DFT results

According to PBEsol, tetragonal AsIn₃P₂ [I4̄m2] has an elastic constant C33 of 89.00 GPa, an elastic constant C44 of 40.10 GPa, a Poisson's ratio (Hill average) of 0.294, a Vickers hardness (empirical estimate) of 4.568 GPa, a longitudinal speed of sound in a polycrystal of 4.517 km/s and a transverse speed of sound in a polycrystal of 2.442 km/s.
At the PBEsol level, tetragonal intermetallic V₃Mo₂Rh [P4/mmm] shows an elastic constant C33 of 419.9 GPa, an elastic constant C44 of 42.12 GPa, a Drude plasma energy (mean over directions) of 4.002 eV, a Drude plasma energy (in the basal plane) of 4.214 eV, a Drude plasma energy (along c) of 3.538 eV and a resistivity times mean free path, ρλ (mean over directions) of 11.57 10⁻¹⁶ Ω m².
According to PBEsol, trigonal barium cadmium oxide (BaCdO₂) [P3₁21] has an elastic constant C33 of 96.52 GPa, an elastic constant C44 of 17.04 GPa, a Poisson's ratio (Hill average) of 0.393, a longitudinal speed of sound in a polycrystal of 4.030 km/s, a transverse speed of sound in a polycrystal of 1.692 km/s and an elastic Debye temperature of 212.8 K.
According to LDA, tetragonal silver cadmium gallium sulfide (AgCd₂GaS₄) [I4̄2m] has an elastic constant C33 of 84.78 GPa, an elastic constant C44 of 27.93 GPa, a Poisson's ratio (Hill average) of 0.368, a longitudinal speed of sound in a polycrystal of 4.458 km/s, a transverse speed of sound in a polycrystal of 2.037 km/s and an elastic Debye temperature of 242.5 K.
According to PBEsol, tetragonal strontium iron cobalt silicide (SrFeCoSi₂) [I4̄m2] has an elastic constant C33 of 93.15 GPa, an elastic constant C44 of 79.73 GPa, a Poisson's ratio (Hill average) of 0.181, a longitudinal speed of sound in a polycrystal of 5.801 km/s, a transverse speed of sound in a polycrystal of 3.619 km/s and an elastic Debye temperature of 470.5 K.
At the PBEsol level, rhombohedral intermetallic Ca₄Pt₃Ag [R3̄m] shows an elastic constant C33 of 120.9 GPa, an elastic constant C44 of 27.24 GPa, a Poisson's ratio (Hill average) of 0.312, a longitudinal speed of sound in a polycrystal of 3.626 km/s, a transverse speed of sound in a polycrystal of 1.895 km/s and an elastic Debye temperature of 228.7 K.
According to vdW-DF-cx, chalcopyrite copper aluminum disulfide has an elastic constant C33 of 119 GPa, an elastic constant C44 of 47.6 GPa and an elastic constant C66 of 47.0 GPa.
According to PBEsol, tetragonal lanthanum platinum boride (LaPt₃B) [P4mm] has an elastic constant C33 of 269.2 GPa, an elastic constant C44 of 60.03 GPa, a Drude plasma energy (mean over directions) of 3.584 eV, a Drude plasma energy (in the basal plane) of 3.570 eV, a Drude plasma energy (along c) of 3.611 eV and a resistivity times mean free path, ρλ (mean over directions) of 31.98 10⁻¹⁶ Ω m².
According to HSE06, tetragonal Al₄As₃InN₂ [I4̄m2] has an elastic constant C33 of 113.3 GPa, an elastic constant C44 of 54.85 GPa, a Poisson's ratio (Hill average) of 0.298, a Vickers hardness (empirical estimate) of 7.060 GPa, a longitudinal speed of sound in a polycrystal of 6.023 km/s and a transverse speed of sound in a polycrystal of 3.230 km/s.
According to HSE06, InAsO2 [R-3m] has an elastic constant C33 of 355.4 GPa, an elastic constant C44 of 42.81 GPa, a Poisson's ratio (Hill average) of 0.317, a longitudinal speed of sound in a polycrystal of 5.857 km/s, a transverse speed of sound in a polycrystal of 3.034 km/s and an elastic Debye temperature of 415.3 K.
According to PBEsol, rhombohedral palladium sulfide (Pd₆S) [R3̄m] has an elastic constant C33 of 305.3 GPa, an elastic constant C44 of 21.76 GPa, a Poisson's ratio (Hill average) of 0.450, a longitudinal speed of sound in a polycrystal of 4.386 km/s, a transverse speed of sound in a polycrystal of 1.329 km/s and an elastic Debye temperature of 184.9 K.
According to r²SCAN+rVV10, trigonal SSe₅W₃ [P3m1] has an elastic constant C33 of 41.96 GPa, an elastic constant C44 of 9.96 GPa and a Poisson's ratio (Hill average) of 0.238.
At the PBEsol level, hexagonal ordered Hg₀.₅Zn₀.₅S₀.₅Se₀.₅ [P6₃mc] shows an elastic constant C33 of 108.8 GPa, an elastic constant C44 of 18.58 GPa, a Poisson's ratio (Hill average) of 0.349, a longitudinal speed of sound in a polycrystal of 3.706 km/s, a transverse speed of sound in a polycrystal of 1.786 km/s and an elastic Debye temperature of 207.6 K.
As measured, RuO2 (Pa-3) has a C44 of 144 GPa (Brillouin scattering). According to revPBE+D3, RuO2 [Pa-3] has an elastic constant C33 of 469 GPa, an elastic constant C44 of 164 GPa and an elastic constant C66 of 164 GPa.